Calculated properties

Calculations on holes in Mg7SiN6 [Ibam] with HSE06 + spin-orbit coupling yield a S (300 K, doping 1e+18 cm⁻³) of 516 μV/K, a S (300 K, doping 1e+19 cm⁻³) of 320 μV/K, a S (300 K, doping 1e+20 cm⁻³) of 145 μV/K and a S (300 K, doping 1e+21 cm⁻³) of 68 μV/K. Calculations on the (10-10) surface plane of rhombohedral barium cyanamide (N-terminated, with Ba beneath) with r2SCAN yield a surface energy σ of 0.2 J/m^2. With r²SCAN shifted to the HSE06 gap + spin-orbit coupling, we obtain for BiCNa3O7Si [P21/m, no. 11] a 589 nm refractive index along an indicatrix axis inclined at 21° to a of 1.81, a refractive index nb at 589 nm of 1.82 and a refractive index at 20° from [001] at a wavelength of 589 nm of 1.85. With r2SCAN, we obtain for Sr4Ni3PdIn4 [Pm] a lattice constant a of 7.529 Å, a cell parameter along the b axis of 4.511 Å, a lattice parameter c of 8.373 Å, a density of 6.378 g/cc, an average nearest-neighbor distance of 2.863 Å and a β (conventional cell) of 90.40 °. With r2SCAN, we obtain for Hg2Nb2O7 [Fd-3m] (remark: has imaginary modes) an electronic part of the relative permittivity (εel) of 6.90, a real part of the refractive index of 2.63, a refractive index anisotropy (Δn) of 0.000, a sub-bandgap reflectance of 0.201, an electronic polarizability αe of 22.8 Å³ per formula unit and a frequency of the highest polar LO mode of 700 cm⁻¹. With HSE06, we obtain for a neutral nickel interstitial (Ni_{i}) in Ge3Ni5 [P63/mcm, no. 193] (32-site supercell, μ_Ni at the Ni-rich limit) (remark: doubtful: it includes the strain energy of another functional's geometry) a formation enthalpy of 0.3 eV. With r2SCAN, we obtain for stillwellite-type lanthanum borogermanate [P31, no. 144] a hull distance of 0.0 meV/atom, an atomisation energy per atom of 6.30 eV/atom and a density of 5.15 g/cc. With r2SCAN, we obtain for Sr6PdAu2 [Pnnm] a DOS at the Fermi level of 0.38 per eV per atom. Calculations on FGdO3Te [P21/m, no. 11] with r2SCAN yield a hole effective mass along [100] of 0.85 m0, an effective mass of holes along c* of 4.2 m0 and a hole effective mass along the b axis of 15 m0. With r2SCAN, we obtain for Cu3GeZn [P-1, no. 2] a formation energy from the elements of 0.0 eV/atom. Calculations on free carriers (electrons) in AsBaNSr2 [P4/mmm, no. 123] with r²SCAN + spin-orbit coupling (remark: The undoped crystal's own electrons and holes change the coefficient by 10 μV/K or more up to 10¹⁸ per cm³ at 300 K, up to 10¹⁹ at 600 K and up to 10²⁰ at 900 K, and the second set's often at heavier doping and lower temperature too. Those values hang on the gap, and on giving electrons and holes the same relaxation time. r2SCAN usually makes a gap too narrow. HSE06 gives these bands a gap of 0.50 eV) yield a S (300 K, doping 1e+18 cm⁻³) of -134 μV/K, a S (300 K, doping 1e+19 cm⁻³) of -173 μV/K and a S (300 K, doping 1e+20 cm⁻³) of -67 μV/K. Calculations on K3AuGe4 [Pmmn] with LDA yield a volume of 28 Å3/atom. Experimentally, K3AuGe4 (Pmmn) has a volume of 30.13 Å³/atom (diffraction). With HSE06 + spin-orbit coupling, we obtain for hole transport in Ba2Cu2F2STe [P4mm, no. 99] a S (900 K, doping 1e+18 cm⁻³) of 654 μV/K, a S (900 K, doping 1e+19 cm⁻³) of 456 μV/K, a S (900 K, doping 1e+20 cm⁻³) of 265 μV/K and a S (900 K, doping 1e+21 cm⁻³) of 118 μV/K. Calculations on holes in Sr2InGaS5 [Cmc21] with r²SCAN + spin-orbit coupling yield a maximum S²σ/τ at 300 K of 7.7 ×10¹⁰ W/(m K² s), a maximum S²σ/τ at 600 K of 19 ×10¹⁰ W/(m K² s) and a maximum S²σ/τ at 900 K of 27 ×10¹⁰ W/(m K² s). With N12-SX, we obtain for AsF6InV [P3, no. 143] a maximum spin magnetic moment on a single atom of 2.687 Bohr magnetons. With HISS, we obtain for BiRhSe [P213, no. 198] (in the unit cell of RhSbSe) a theoretical smallest direct gap of 1.330 eV. With PET-OMat-S (machine-learned potential), we obtain for MgPt2Sn3Sr2 [Cm, no. 8] a bulk elastic modulus of 55 GPa. With HSE06, we obtain for tungsten substituting for silicon (W_{Si}) in 3C-silicon carbide [F-43m, no. 216] a transition level ε(2+/+) measured from the VBM of 1.11 eV, a transition level ε(2+/+) measured down from the CBM of 1.12 eV, a transition level ε(+/0) measured from the VBM of 1.77 eV and a donor ionization energy (+/0) of 0.46 eV. Experimentally, SiC (4H, P63mc) has a defect level below the conduction band of 1.45 eV (for W, deep donor (+/0), approximate optical photoionization threshold, photo-induced absorption threshold). Calculations on a neutral Fe vacancy in Fe13Ge3 [Pm-3m] (site 8g at 0.25 0.25 0.25, Fe-rich) with r2SCAN yield a ΔEf without atomic relaxation of 1.17 eV and a change in net magnetic moment of -2.2 Bohr magnetons. With r2SCAN, we obtain for LaSc3Zn2 [P4/mmm, no. 123] an avg. Bader charge (La) of -0.28 e, an avg. Bader charge (Sc) of 1.17 e and an avg. Bader charge (Zn) of -1.61 e. Calculations on amorphous bismuth titanium oxide (Bi0.5Ti0.5O1.75) with r²SCAN+rVV10 (remark: a learned potential made the glass) yield a harmonic lattice specific heat CV at 100 K of 0.159 kJ/(kg K), a harmonic lattice specific heat CV at 150 K of 0.227 kJ/(kg K), a harmonic lattice specific heat CV at 200 K of 0.279 kJ/(kg K), a harmonic lattice specific heat CV at 250 K of 0.316 kJ/(kg K), a harmonic lattice specific heat CV at 300 K of 0.343 kJ/(kg K) and a harmonic lattice specific heat CV at 400 K of 0.377 kJ/(kg K). Calculations on H2Li2Pd [I4/mmm, no. 139] with r2SCAN yield a percentage change in lattice constant a for a volume change of 1% of 0.37 and a percent c-axis strain at 1% volumetric strain of 0.27. Calculations on Pt10SrY [Pmmm, no. 47] with r2SCAN yield a number of electrons in occupied 4d states per Y atom of 1.8, an Y 4d-band center vs. EF (occupied states) of -3.28 eV, a number of electrons in occupied 5d states per Pt atom of 9.0 and a Pt 5d-band center vs. EF (occupied states) of -3.32 eV. Calculations on praseodymium stannate (Pr2Sn2O7) [Fd-3m, no. 227] with r2SCAN yield a band center of the strongest IR absorption of 356 cm⁻¹, an intensity of the strongest IR band of 5060 km/mol, a combined IR intensity of all vibrational modes of 8881 km/mol and a frequency of the highest polar LO mode of 659 cm⁻¹.